{"compound": "Ni₈Sn₃", "space_group": "C2/m, #12", "method": "DFT (r2SCAN)", "bulk modulus B [GPa]": 177}
{"compound": "CsRbCa₂As₂", "space_group": "P4mm, #99", "method": "DFT (PBEsol)", "computed E_g^dir [eV]": 1.558}
{"compound": "Al₃AuO₆", "space_group": "P1̄, #2", "system": "at 2 GPa", "method": "hybrid DFT (HSE06)", "average volume per atom [Å3/atom]": 9.9}
{"compound": "CuMg₃₀VO₃₂", "space_group": "Pmmm, #47", "method": "r2SCAN+U", "Cu 3d electron count per atom (filled states)": 9.9, "VBM-referenced center of mass of the occupied Cu 3d partial DOS [eV]": -0.84, "V 3d electron count per atom (filled states)": 3.2, "VBM-referenced center of mass of the occupied V 3d partial DOS [eV]": -3.76, "O 2p electron count per atom (filled states)": 5.5, "VBM-referenced center of mass of the occupied O 2p partial DOS [eV]": -5.30}
{"compound": "rock-salt YP", "space_group": "Fm-3m", "method": "DFT (r2SCAN)", "Tc with μ* = 0.10 [K]": 0.00, "Tc with μ* = 0.16 [K]": 0.00}
{"compound": "L21 Co₂TiAl", "method": "HSEsol", "spin magnetic moment of Co [μB]": 1.47, "observed": "ordered moment = 0.35 μB (for Co)"}
{"compound": "GeSi3C3Sn", "space_group": "C2", "system": "B substituting for C (site 4 of 4), 1 in 12", "method": "hybrid DFT (HSE06)", "substitution energy E_sub [eV]": 0.44}
{"compound": "C2H7GdO8S", "space_group": "P-1", "method": "r2SCAN+rVV10", "Gd phonon band center [cm-1]": 132, "H phonon band center [cm-1]": 1661, "C phonon band center [cm-1]": 872, "O phonon band center [cm-1]": 485, "S phonon band center [cm-1]": 686}
{"compound": "CaZrB4", "space_group": "P6/mmm", "method": "HSEsol+SOC", "lowest zone-centre optic mode frequency (negative when imaginary) [cm-1]": 200.4}
{"compound": "Ca2BiCrO6", "space_group": "P21/m", "method": "r2SCAN+U shifted to the HSE06 gap", "long-wavelength refractive index": 2.23, "high-frequency dielectric constant ε_∞": 4.95, "refractive index n (λ = 589 nm)": 2.48, "static electronic birefringence": 0.094, "birefringence at 589 nm": 0.197, "direct absorption onset at α = 1 μm⁻¹ [eV]": 2.14}
{"compound": "Fm-3m CaF2(110) on Cmce KO(110)", "method": "r2SCAN+rVV10 with HSE06 band edges", "band offset VBM(CaF₂) − VBM(KO) [eV]": -4.72, "band offset CBM(CaF₂) − CBM(KO) [eV]": 0.538}
{"compound": "Rb₂NaBeF₆", "space_group": "Fm3̄m, #225", "method": "hybrid DFT (HSE06)", "average volume per atom [Å3/atom]": 14.0}
{"compound": "Hf₄CNS₂", "space_group": "P3̄m1, #164", "method": "DFT (r2SCAN)", "enthalpy of formation [eV atom⁻¹]": -1.57}
{"compound": "K3TeO3F3", "space_group": "R3", "method": "GAM", "enthalpy of formation [eV atom⁻¹]": -1.95}
{"compound": "B₆As", "space_group": "R3̄m, #166", "system": "arsenic vacancy defect, at the defect's most favorable μ limit", "method": "r2SCAN with HSE06 band edges", "formation energy at the VBM for charge state +2 [eV]": 3.04, "formation energy at the VBM for charge state +1 [eV]": 2.89, "formation energy at the VBM for charge state 0 [eV]": 4.50, "formation energy at the VBM for charge state -1 [eV]": 7.17, "formation energy at the VBM for charge state -2 [eV]": 10.13}
{"compound": "CsCl-type IrAl", "system": "antimony atom occupying an iridium lattice site, on 1 of 16 sublattice sites", "method": "SevenNet-0 (machine-learned potential)", "substitution energy E_sub [eV]": 2.93}
{"compound": "La3Pd3Ge", "space_group": "Imm2", "system": "(010) surface, 8.6 Å film", "method": "hybrid DFT (HSE06)", "electronic density of states near the Fermi level (within about 0.2 eV) [states/eV per atom]": 0.569}
{"compound": "Rh₃Ni₃Ag₂Al₈", "space_group": "P4/mmm, #123", "system": "in the Rh₃Ni₃Cu₂Al₈ lattice", "method": "WC", "electronic density of states near the Fermi level (within about 0.4 eV) [states/eV per atom]": 0.393}
{"compound": "At", "space_group": "Cmce, #64", "system": "2D form, 4 ML", "method": "rVV10", "cleavage energy E_cl [J/m^2]": 0.34}
{"compound": "ZnGa₂SiAs₄", "space_group": "I4̄2m, #121", "system": "electron carriers", "method": "HSE06 + SOC", "Seebeck coefficient at 600 K and a carrier concentration of 1e+18 cm⁻³ [μV/K]": -470, "Seebeck coefficient at 600 K and a carrier concentration of 1e+19 cm⁻³ [μV/K]": -281, "Seebeck coefficient at 600 K and a carrier concentration of 1e+20 cm⁻³ [μV/K]": -150, "Seebeck coefficient at 600 K and a carrier concentration of 1e+21 cm⁻³ [μV/K]": -82}
{"compound": "K₃U₂TiS₆", "space_group": "C2/m, #12", "method": "DFT (r2SCAN)", "magnetic moment [Bohr magnetons per atom]": 0.58}
{"compound": "ZrTeS₄", "space_group": "P2/m, #10", "system": "shear strain of +1.8% between the [100] and [010] directions", "method": "DFT-LDA", "computed energy band gap [eV]": 0.96}
{"compound": "Pa₃Rh₃Sb₄", "space_group": "R3m, #160", "method": "hybrid DFT (HSE06)", "computed min. direct gap [eV]": 0.72, "bandgap calculated with spin–orbit coupling (SOC) [eV]": 0.32}
{"compound": "K₂AgP", "space_group": "Cmcm, #63", "method": "r2SCAN+rVV10", "hull distance [meV/atom]": 0.0, "cohesive energy of the solid [eV atom⁻¹]": 2.58, "crystal density [g/cm^3]": 3.29}
{"compound": "AgZnGaTe₃", "space_group": "Cm, #8", "system": "T = 300 K", "method": "r2SCAN+rVV10", "upper cut-off frequency enclosing 50% of the integrated spectral thermal conductivity κ(ω) for 100 nm grains [cm-1]": 41, "upper cut-off frequency enclosing 90% of the integrated spectral thermal conductivity κ(ω) for 100 nm grains [cm-1]": 92}
{"compound": "MnAl", "space_group": "Pmma, #51", "method": "DFT (r2SCAN)", "density of states at the Fermi energy [per eV per atom]": 0.40}
{"compound": "Rh₃CuB₂", "space_group": "Ibam, #72", "method": "DFT (r2SCAN)", "imaginary part of the dielectric constant due to interband transitions at 3 eV": 13, "imaginary part of the dielectric constant due to interband transitions at 5 eV": 9.4}
{"compound": "YMgPt₂P₂", "space_group": "P6₃/mmc, #194", "method": "DFT (r2SCAN)", "enthalpy of formation [eV atom⁻¹]": -1.18}
{"compound": "Rh2(SO4)3", "space_group": "R-3", "system": "at 600 K", "method": "DFT (r2SCAN)", "C_V/V [MJ/(m³ K)]": 2.83}
{"compound": "Fe₂AlSi", "space_group": "P4/mmm, #123", "method": "DFT (r2SCAN)", "mean Bader effective charge Q_B of Fe [e]": -1.20, "mean Bader effective charge Q_B of Al [e]": 2.07, "mean Bader effective charge Q_B of Si [e]": 0.34}
{"compound": "Ba2AgIrS4", "space_group": "Amm2", "system": "2 + 2 superlattice", "method": "DFT (r2SCAN)", "average volume per atom [Å3/atom]": 26.0}
{"compound": "PdAgZnIn", "space_group": "F4̄3m, #216", "method": "hybrid DFT (HSE06)", "bulk modulus B [GPa]": 109}